DFT results

Formula & Space group & Case & Theory & Remark & Result & measured \\
\hline
rhombohedral Sc6PtO12 & #148 & - & r2SCAN meta-GGA & - & formation energy from the elements -3.09 eV/atom & - \\
KCuH2 & C2/m & - & HSE06 hybrid DFT & - & lowest zone-centre optic mode frequency (negative when imaginary) 56.95 cm⁻¹ & - \\
monoclinic Sn2Ru2CeLa & #8 & - & r2SCAN meta-GGA & - & Fermi-level density of states 0.47 per eV per atom & - \\
cubic NaC & #225 & - & DFT-LDA & - & volume per atom 14.9 Å3/atom & NaC (I41/acd): volume = 17.13 Å³/atom (diffraction) \\
orthorhombic MgCa4Te5 & #71 & - & r2SCAN meta-GGA & - & volume per atom 31.3 Å3/atom & - \\
hexagonal Al3Y5La & #189 & - & r2SCAN meta-GGA & - & Bader volume averaged over La sites 27.9 Å³; Bader volume averaged over Y sites 20.2 Å³; Bader volume averaged over Al sites 38.9 Å³ & - \\
monoclinic PuPa5N6 & #12 & - & r2SCAN meta-GGA & - & Pa–N nearest-neighbor distance 2.43 Å; Pu–N nearest-neighbor distance 2.52 Å & - \\
orthorhombic CoMoW2B3 & #63 & - & r2SCAN meta-GGA & - & W-5d N(EF) per eV per W atom 0.55; Mo-4d N(EF) per eV per Mo atom 0.50; Co-3d N(EF) per eV per Co atom 0.92; B-2p N(EF) per eV per B atom 0.095 & - \\
rhombohedral VAg3Se3S & #160 & - & r2SCAN+rVV10 & - & Pugh's ratio B/G 3.05; longitudinal acoustic velocity 2.70 km/s; transverse elastic wave velocity vt 1.29 km/s; vm 1.45 km/s; Debye characteristic temperature 143 K; minimum lattice thermal conductivity κ_min 0.32 W m-1 K-1 & - \\
Sc2GaN3 & P3m1 & on the lattice of In2GaN3 & DFT (PBEsol) & - & lowest zone-centre optic mode frequency (negative when imaginary) 98.26 cm⁻¹ & - \\
orthorhombic PbBr2 & - & - & r2SCAN+rVV10 & - & root-mean-square displacement of Pb along one axis at 0 K 0.045 Å; root-mean-square displacement of Br along one axis at 0 K 0.051 Å & - \\
LaIr3 & R-3m & - & PBE+D3 & - & volume per atom 18.3 Å3/atom & - \\
tetragonal Co5Nb4As5 & #82 & - & r2SCAN meta-GGA & signs depend on the cell's orientation & piezoelectric strain constant d14 2.2 pC/N; piezoelectric strain constant d15 -1.5 pC/N; piezoelectric strain constant d31 -0.7 pC/N; piezoelectric strain constant d36 2.0 pC/N & - \\
monoclinic SnZrS3 & #11 & - & r2SCAN+rVV10 & - & electron effective mass along b 0.45 m_e; effective mass of electrons along the crystallographic c axis 1.4 m_e; conduction-band effective mass along the bc-plane normal 3.2 m_e & - \\
NbCo3B2 & P6/mmm & - & r2SCAN meta-GGA & - & bulk resistivity times mean free path along the axis where the product is largest 22.3 ×10⁻¹⁶ Ω m² & - \\
monoclinic TiZr3N & #12 & - & r2SCAN meta-GGA & - & ρ 6.04 g/cm³ & - \\